Formula, Space group, Case, expt., Functional, Atomic volume [Å^3/atom]
NdRh2Si2, I4/mmm, -, volume = 16.48 Å³/atom (diffraction), r2SCAN, 17.0
CaBe2Te3, Cc, -, -, HSE06, 26.5
sodium aluminum hydride, I4₁/a, -, volume = 11.92 Å³/atom (diffraction), r2SCAN, 11.3
SnPbTe₂, P-6m2, 2 + 2 superlattice, -, PET-MAD-S 1.6 (machine-learned potential), 34.3
zinc-blende BeSe, F-43m, -, -, mBEEF, 17.1
ordered Cs₀.₂₅K₀.₂₅Rb₀.₅MgAs, I4mm, -, -, r2SCAN+D3(BJ)-ATM+SOC, 28.3
Ba24Zr3RuO31S, P4mm, -, -, r2SCAN, 21.0
Cu₂AsS₃, Cc, -, -, r2SCAN, 18.7
Ca₅MgPd₆, Immm, -, -, r2SCAN, 20.5
Ni₉AlSn₂, P4/mmm, -, -, r2SCAN, 12.0
Sc₆Bi₅Te, P-62m, -, -, r2SCAN, 27.4
TiMnGa, I4mm, -, -, HSE06, 13.5